DFT results

1. MoZnN2 in P6_3mc, no. 186: HSE theoretical direct gap Eg^dir 2.04 eV
2. Ag2CaF12 in P-4m2, no. 115: r2SCAN+rVV10 theoretical direct gap Eg^dir 1.39 eV
3. FrHTe in Amm2, no. 38: r2SCAN+rVV10 theoretical direct gap Eg^dir 1.07 eV, theoretical fundamental gap including spin–orbit effects 0.61 eV, theoretical smallest direct gap including spin–orbit coupling (SOC) 0.92 eV
4. MnSiPO in Pmc2_1, no. 26: r²SCAN theoretical direct gap Eg^dir 0.73 eV
5. Cs3BiO3 in P213: HSE theoretical direct gap Eg^dir 4.33 eV, theoretical fundamental gap including spin–orbit effects 4.22 eV, theoretical smallest direct gap including spin–orbit coupling (SOC) 4.22 eV
6. CsScSnBr6 in P312: HSE theoretical direct gap Eg^dir 3.68 eV, theoretical fundamental gap including spin–orbit effects 3.56 eV, theoretical smallest direct gap including spin–orbit coupling (SOC) 3.58 eV
7. ZnN4H8Te in P21: r2SCAN+rVV10 theoretical direct gap Eg^dir 3.49 eV, theoretical fundamental gap including spin–orbit effects 3.40 eV
8. TcI3 in Pmmn: HSE theoretical direct gap Eg^dir 1.43 eV
9. Cs2MnBr4Cl2 in I4/mmm: HSE theoretical direct gap Eg^dir 1.22 eV
10. Ba2HOAt in C2/m, no. 12: HSE theoretical direct gap Eg^dir 4.23 eV, theoretical fundamental gap including spin–orbit effects 3.65 eV, theoretical smallest direct gap including spin–orbit coupling (SOC) 3.68 eV
11. Ti3O7H2 in C2/m, no. 12, cell and ions relaxed in r2SCAN+rVV10: mBJ theoretical direct gap Eg^dir 3.88 eV; vs observed: Ti3O7H2 (layered trititanate, C2/m): band gap = 3.65 eV (nanostructure, UV-vis diffuse reflectance)
12. CrSr2O3Br in P4/nmm, no. 129: r2SCAN+U+rVV10 theoretical direct gap Eg^dir 2.50 eV